## La2Ru2Ge2B in C2/m
r2SCAN results
average Bader charge of La: 1.55 e
average Bader charge of Ru: -0.81 e
average Bader charge of Ge: -0.54 e
average Bader charge of B: -0.42 e

## Ba2LaNbO6 in C2/m, -3% uniaxial strain along [010]
r2SCAN results
mean atomic volume: 16 Å³ per atom
experiment: unstrained Ba2LaNbO6 (C2/m): volume 15.61 Å³/atom (300 K, diffraction)

## Ni3S2 in R32, rhombohedral
PBEsol results
mean atomic volume: 13 Å³ per atom
experiment: volume 13.50 Å³/atom (diffraction)

## NaNpO2(AsO4) in P-1, triclinic
r2SCAN+U results
theoretical Eg^dir: 2.12 eV
theoretical band gap with SOC: 1.85 eV

## CoIn2TiO6 in R3, +2.25% biaxial strain in the (0001) plane, other dimensions held
PBEsol results
net spin moment: 0.3 μB/atom

## NaLa2OsO6 in P21/c, monoclinic
r2SCAN results
mean atomic volume: 13 Å³ per atom
experiment: volume 13.38 Å³/atom (294 K, diffraction)

## Sr2MgSn in Fm-3m, cubic
r2SCAN results
formation energy: -0.5 eV/atom

## K2ZrSe3 in Cmcm, orthorhombic
r2SCAN+rVV10 results
mean atomic volume: 32 Å³ per atom

## C11H8N2 in Cc
r2SCAN+rVV10 shifted to the HSE06 gap results
direct absorption onset at α = 1 μm⁻¹: 3.66 eV
theoretical E_onset − Eg: 0.22 eV
direct absorption onset at α = 10 μm⁻¹: 3.70 eV
linear absorption coefficient (direct transitions, 589 nm): 0.00 per μm
maximum theoretical PV efficiency for a 0.5-micrometer-thick absorber (direct absorption only): 0.6 %

## CaAl2O4 in P21/m, monoclinic
DD-RSH-CAM results
theoretical DD-RSH-CAM Eg(min. direct) − Eg(fundamental): 0.00 eV

## Na3Tl3NiBr8 in R-3m, rhombohedral
r2SCAN+U+rVV10 results
VBM-referenced center of mass of the occupied Br 4p partial DOS: -1.90 eV

## Sr6BiAl(BO3)6 in R-3, rhombohedral, holes
HSE06+SOC results
absolute Seebeck coefficient S(T = 600 K) at doping level N = 1e+18 cm⁻³: 729 μV/K
absolute Seebeck coefficient S(T = 600 K) at doping level N = 1e+19 cm⁻³: 530 μV/K
absolute Seebeck coefficient S(T = 600 K) at doping level N = 1e+20 cm⁻³: 331 μV/K
absolute Seebeck coefficient S(T = 600 K) at doping level N = 1e+21 cm⁻³: 120 μV/K

## ZrTiMo in I4mm, tetragonal
r2SCAN+rVV10 results
mean atomic volume: 18 Å³ per atom

## TaFe9Al2 in P4/mmm, tetragonal
r2SCAN results
bandwidth of hyperbolic dispersion: 0.00 eV
avg. Im ε_inter for λ from 800 to 2500 nm: 49

## Hf2TiNbC4 in P2/m, monoclinic
r2SCAN results
theoretical electronic band gap: 0.0 eV

## Nd2Co2Al in Immm, orthorhombic
r2SCAN results
shear modulus: 24.3 GPa
elastic modulus: 65.7 GPa
Poisson's ratio ν: 0.35
ρ_calc: 7.01 g/cm³
hydrostatic bulk modulus: 72.0 GPa
universal anisotropy index A^U: 0.37

## full-Heusler ZrCo2Ga in Fm-3m, cubic
LDA results
density of electronic states g(E) within roughly 0.2 eV on either side of the Fermi level: 0.937 states/eV per atom
mean carrier speed at the Fermi energy: 2.440 10⁵ m/s

## Lu2MoO6 in C2/c
r2SCAN+U results
net spin moment: 0.0 μB/atom

## Na3Ba3PBi2 in P31m, trigonal, neutral Na_Ba, relative to the pure elements, supercell of 27 atoms
r2SCAN+rVV10 results
energy of formation: 2.0 eV

## ludwigite-type Ni2GaO2(BO3)
r2SCAN+U and HSE06 results
electronic part of the relative permittivity (εel): 3.79
ε_ion: 5.45
refractive index: 1.95
linear birefringence: 0.074
below-gap reflectance: 0.103
clamped-ion polarisability: 9.61 Å³ per formula unit

## C10H12CoN2O6S in C2/c, monoclinic
r2SCAN+rVV10 results
mean atomic volume: 10 Å³ per atom

## Pm-3m YB6(110) on P63/mmc Hf(10-11), fit 4
r2SCAN+rVV10 results
work of separation: 5.12 J/m²
d_min (film–substrate): 2.34 Å
ΔΦ (YB6 relative to Hf): 1.53 eV

## RbOH·H2O in P21/c, monoclinic
r2SCAN results
theoretical electronic band gap: 4.9 eV

## TiNi6Pd in P4/mmm, tetragonal
r2SCAN results
lightness in the CIE L*a*b* color space: 85
CIE a*: 0.00
b* value: 1
CIE 1976 a,b chroma: 1

## Sc3ZnC in P63/m, hexagonal, fixed Sc3ZnO cell
WC results
density of electronic states g(E) within roughly 0.2 eV on either side of the Fermi level: 0.702 states/eV per atom

## KLi2P in R-3m, rhombohedral
r2SCAN results
a: 4.292 Å
c lattice constant: 16.46 Å
ρ_calc: 1.592 g/cm³
mean NN distance: 2.646 Å

## Au2Zn3Ga in Pmc21, orthorhombic
r2SCAN results
number of electrons in occupied 5d states per Au atom: 9.7
DOS-weighted average of E − EF over occupied Au 5d states: -5.40 eV
number of electrons in occupied 3d states per Zn atom: 10
DOS-weighted average of E − EF over occupied Zn 3d states: -7.78 eV
number of electrons in occupied 4s states per Ga atom: 1.5
DOS-weighted average of E − EF over occupied Ga 4s states: -6.18 eV

## Ba2InP2 in Cmc21, orthorhombic
r2SCAN+rVV10 results
ρ_calc: 4.71 g/cm³

## amorphous Ta61Ge39 oxide
r2SCAN with HSE06's shift results
remark: a learned potential made the glass
theoretical Tauc bandgap Eg: 4.94 eV
index of refraction (n) for 633 nm light: 1.926

## Zr3GeO8 in I-42m, tetragonal, Gd_Zr, site at 0 0 0, multiplicity 2, Wyckoff letter a
HSE06 results
remark: 4f levels left out
trap level Et − Ev (-/+): 0.76 eV
trap depth Ec − Et (-/+): 4.97 eV

## NaAgSe in Cmme, orthorhombic
PBEsol results
harmonic average of the effective mass of holes over crystal directions: 1.016 mₑ

## Ca2GaAlO5 in Ima2
r2SCAN results
root-mean-square displacement of Ca along one axis at 298 K: 0.076 Å
root-mean-square displacement of Ga along one axis at 298 K: 0.066 Å
root-mean-square displacement of Al along one axis at 298 K: 0.072 Å
root-mean-square displacement of O along one axis at 298 K: 0.078 Å